[r²SCAN+U+rVV10] MnMoO6Te(013) surface [P2_12_12], terminated by half a layer of O, with half a layer of Te, O (out of MnO2), half a layer of O, Mo, half a layer of O, half a layer of O, half a layer of O, MnO (out of MnO2), half a layer of Te, MnO2, half a layer of O and Mo beneath, from the bulk band edges: surface ionization potential (IP) = 6.15 eV
[r2SCAN] AgPd8Te2 [Cm]: average Bader charge of Pd = -0.12 e, average Bader charge of Ag = 0.10 e, average Bader charge of Te = 0.42 e
[r²SCAN+U] CrGeO5Y [Pbam], T/K = 600: cubic force at classical thermal amplitudes (% of harmonic) = 19, percentage contribution of four-phonon processes to the scattering of heat-carrying phonons = 9, percent of lattice heat conduction due to interband phonon tunneling = 21
[r²SCAN + SOC] MoGe2 [Pnma] (remark: The undoped crystal's own electrons and holes change the coefficient by 10 μV/K or more up to 10²¹ per cm³ at 300 K, up to 10²¹ at 600 K and up to 10²¹ at 900 K, and the second set's often at heavier doping and lower temperature too. Those values, of which some even have their sign reversed, hang on the overlap, and on giving electrons and holes the same relaxation time): c-axis electrical conductivity per relaxation time σ/τ of the undoped material at room temperature = 34 ×10¹⁸ per Ω m s, c-axis electrical conductivity per relaxation time σ/τ of the undoped material at 600 K = 36 ×10¹⁸ per Ω m s, c-axis electrical conductivity per relaxation time σ/τ of the undoped material at 900 K = 39 ×10¹⁸ per Ω m s
[r²SCAN+rVV10] C8H14N2O7S2 [P2/c]: distance to the convex hull = 315 meV/atom, crystal binding energy relative to isolated atoms = 4.34 eV atom⁻¹, mass density = 1.59 g/cc
[r2SCAN] O8S2TcTl [R-3]: Tc atomic magnetic moment μ(Tc) = 1.23 μ_B
[r2SCAN] HfW7(111) surface [P4/mmm]: workfunction = 4.30 eV
[r²SCAN+rVV10] AgCuZrTe3 [C2/m]: effective mass of holes in the b direction = 0.17 mₑ, hole effective mass along [10−1] = 1.1 mₑ, hole effective mass at 20° from the c* axis = 1.6 mₑ
[r²SCAN+rVV10] P63/mmc Cr2AlC(0001) on P63mc AlN(11-20): minimum atom–atom distance between film and substrate = 2.01 angstrom, interface dipole barrier = 0.536 eV
[r2SCAN] Al2Cu4MgTi [P4/mmm]: mean atoms-in-molecules (AIM) basin volume for Mg = 5.3 Å^3, mean atoms-in-molecules (AIM) basin volume for Ti = 10.0 Å^3, mean atoms-in-molecules (AIM) basin volume for Cu = 18.3 Å^3, mean atoms-in-molecules (AIM) basin volume for Al = 10.2 Å^3
[r²SCAN+rVV10] C3Hf4 [C2/m]: Ep,mid/Ep,max of the three principal plasma energies = 0.79, planar-surface αs = 53 %, visible light transmittance of a film 10 nm thick = 33 %, plasmonic quality factor −ε1/ε2 at 633 nm = 0.00, reflectivity R(λ = 633 nm) = 45 %, variation of reflectance R with polarisation at 633 nm = 2 points
[r2SCAN] Co2CuZr [P4/mmm]: Vzz(Zr) = 0.31 ×10²¹ V/m², EFG asymmetry parameter η at the Zr site = 0.00, modulus of the zirconium nuclear quadrupole coupling e²Qq/h = 1.33 MHz, highest zero-field quadrupole resonance frequency of the Zr nuclei = 0.399 MHz, Vzz(Co) = 2.94 ×10²¹ V/m², EFG asymmetry parameter η at the Co site = 0.04
[r²SCAN + SOC] Hg2SeS [I-42d] (remark: The undoped crystal's own electrons and holes change the coefficient by 10 μV/K or more up to 10¹⁹ per cm³ at 300 K, up to 10²⁰ at 600 K and up to 10²⁰ at 900 K, and the second set's often at heavier doping and lower temperature too. Those values, of which some even have their sign reversed, hang on the gap, and on giving electrons and holes the same relaxation time. r2SCAN can close a real gap. HSE06 gives these bands a gap of 0.01 eV): undoped electrical conductivity over relaxation time along the a axis at room temperature = 0.86 ×10¹⁸ per Ω m s, undoped electrical conductivity over relaxation time along the a axis at 600 K = 2.3 ×10¹⁸ per Ω m s, undoped electrical conductivity over relaxation time along the a axis at 900 K = 4.1 ×10¹⁸ per Ω m s, c-axis electrical conductivity per relaxation time σ/τ of the undoped material at room temperature = 0.95 ×10¹⁸ per Ω m s, c-axis electrical conductivity per relaxation time σ/τ of the undoped material at 600 K = 2.4 ×10¹⁸ per Ω m s, c-axis electrical conductivity per relaxation time σ/τ of the undoped material at 900 K = 4.2 ×10¹⁸ per Ω m s
[r2SCAN] δ-O3W: DOS effective mass md* of the conduction band = 1.6 mₑ, effective conduction band density of states (300 K) = 5.2e+19 cm⁻³, E_CB2 − E_CB1 = 0.00 eV, hole effective mass mp* = 3.0 mₑ, valence band DOS mass = 6.0 mₑ, VB effective density of states at room temperature = 3.7e+20 cm⁻³
[PBEsol] Ag3CrS4 [P-43m], with the lattice vectors of CrAg3Se4: lowest zone-centre optic mode frequency (negative when imaginary) = 46.97 cm-1
[HSE06] F6KNp [Fm-3m]: theoretical minimum vertical gap between the valence and conduction bands = 3.53 eV
[HSE06] BiPS4 [Ibca], Cl dopant on a S site (Cl_S), site (0.1, 0.11, 0.5), multiplicity 16, Wyckoff letter f: (-/+) transition level above the valence band = 2.08 eV, (-/+) transition level below the conduction band = 0.21 eV
[r2SCAN] ε-Co [P4_132], -4.5% (110) biaxial strain: average volume per atom = 10.5 Å^3/atom; vs expt.: unstrained Co (Fm-3m): volume = 11.17 Å³/atom (diffraction)
[HSE06] HoN [Fm-3m]: σ/τ at zero doping and T = 600 K = 0.0018 ×10¹⁸ per Ω m s, σ/τ at zero doping and T = 900 K = 0.059 ×10¹⁸ per Ω m s
[r2SCAN] FeGa2Rh3 [P-3m1]: Vzz(Fe) = -1.92 ×10²¹ V/m², EFG asymmetry parameter η at the Fe site = 0.00, Vzz(Ga) = 0.53 ×10²¹ V/m², EFG asymmetry parameter η at the Ga site = 0.00, modulus of the gallium nuclear quadrupole coupling e²Qq/h = 2.19 MHz, highest zero-field quadrupole resonance frequency of the Ga nuclei = 1.10 MHz
[r²SCAN and r²SCAN+rVV10] Mg3SeTe2 [Cc]: maximum Pockels coefficient r_max = 0.99 pm/V, maximum n³r = 10.4 pm/V, largest n³r divided by the dielectric constant along the field = 1.46 pm/V
[r2SCAN] HfMn2Ta [I4_1/amd] (remark: doubtful: it includes the strain energy of another functional's geometry): ΔEf = -0.05 eV atom⁻¹
[r2SCAN] CuMn2Sb3 [P-4m2]: plasma energy = 4.83 eV, rms Fermi velocity ⟨v_F²⟩^(1/2) = 5.92 ×10⁵ m/s, ρλ = 13.4 ×10⁻¹⁶ Ω m², minimum plasma frequency = 3.59 eV, largest principal plasma frequency = 5.34 eV, resistivity × MFP along the best axis = 11.4 ×10⁻¹⁶ Ω m²
[r2SCAN] Al2HfSc9 [P4/mmm]: smallest scandium–scandium separation d_min = 3.12 angstrom, Sc–Al nearest-neighbor distance = 3.15 angstrom, Sc–Hf nearest-neighbor distance = 3.16 angstrom